Simulation summary

## Ge$_{2}$Li$_{4}$N$_{6}$Sr$_{3}$ (C2/m)
HSE06 results
cell volume per atom: 13.1 Å³/atom
observed: volume 12.94 Å³/atom (diffraction)

## AgBa$_{3}$In$_{2}$ (Cmmm)
r2SCAN results
cell volume per atom: 36.7 Å³/atom

## FeCo4Al (C2/m)
r2SCAN results
cell volume per atom: 11.4 Å³/atom

## chalcopyrite silver indium selenide (I-42d)
r²SCAN+rVV10 results
cell volume per atom: 27.6 Å³/atom
observed: volume 27.00 Å³/atom (diffraction)

## In$_{3}$Ru (P4$_{2}$/mnm)
HSE06+D3 results
cell volume per atom: 21.4 Å³/atom

## Cu$_{4}$O$_{3}$ (I4$_{1}$/amd), uniaxial [100] strain of -1.5%
r2SCAN results
cell volume per atom: 11.8 Å³/atom
observed: unstrained Cu4O3 (I41/amd): volume 12.09 Å³/atom (diffraction)

## HfZrPb4 (P-1)
HSE06 results
cell volume per atom: 25.0 Å³/atom

## Rb$_{2}$KAgCl$_{4}$ (Cmcm, No. 63)
r²SCAN+rVV10 results
cell volume per atom: 31.5 Å³/atom